[DFT (r2SCAN)] trigonal AgAuF₆ (No. 149): bulk modulus B0 = 38 GPa
[r2SCAN+rVV10] Li2ZnSnSe4 (Pc), (011) surface: E_surf = 0.41 J m-2
[DFT (r2SCAN)] AgNO3 (R3m): atomic volume = 12.2 Å³/atom [observed: AgNO3 (Pbca): volume 12.97 Å³/atom (diffraction)]
[hybrid DFT (HSE06)] KTl2TiBr6 (P-1): calculated energy band gap = 2.36 eV
[HSE06 + SOC] tetragonal MgIn₂SnAs₄ (No. 121), holes: peak thermoelectric power factor per relaxation time at room temperature = 7.3 ×10¹⁰ W/(m K² s), peak thermoelectric power factor per relaxation time at 600 K = 27 ×10¹⁰ W/(m K² s), peak thermoelectric power factor per relaxation time at 900 K = 53 ×10¹⁰ W/(m K² s)
[DFT (r2SCAN)] monoclinic Ca₂(OH)₂IBr (No. 8): electric field gradient Vzz at I = -6.24 ×10²¹ V/m², EFG asymmetry (I) = 0.99, I quadrupolar coupling constant CQ (absolute value) = 104 MHz, highest nuclear quadrupole resonance frequency of iodine = 27.5 MHz, electric field gradient Vzz at Br = 0.89 ×10²¹ V/m², EFG asymmetry (Br) = 0.86
[r2SCAN+rVV10] Y₂O₃-HfO₂-ZrO₂ glass (molar ratio 22.7:40.5:36.8) (remark: a learned potential made the glass; this method failed its lab check; its conductivities tend to be low): Allen–Feldman κ at 600 K = 1.03 W/(m·K)
[hybrid DFT (HSE06)] monoclinic Rb₃TiSe₃ (No. 12): max. abs. magnetic moment per Ti atom (within atomic spheres) = 0.56 μ_B
[DFT (r2SCAN)] tetragonal LaSeS (No. 139): bare conduction-electron plasma energy Ep = 5.05 eV, minimum unscreened plasma energy over polarizations = 0.58 eV, position of the lowest plasmon resonance = 10.79 eV, solar absorptance αs (opaque) = 49 %, hyperbolic window width = 1.81 eV
[an optimally tuned hybrid (PBE-based)] CaSc2O4 (Pnma): calculated band gap indirectness (E_dir − Eg) from the optimally tuned hybrid = 0.00 eV, short-range HFX fraction αSR (tuned) = 27.3 %, spread of the Wannier function used for tuning = 1.10 Å²
[r2SCAN + SOC] monoclinic Y(SH)S (No. 11): hole-band spin splitting = 0.00 meV, valence-band spin-splitting coefficient α = 0.00 eV Å, magnitude of the conduction-band spin splitting = 0.00 meV, spin-splitting coefficient αCB = 0.00 eV Å
[r2SCAN+U] YVₓFe₁₋ₓO₃ (x = 0.75) (No. 62), random mixed crystal: atomic volume = 11.3 Å³/atom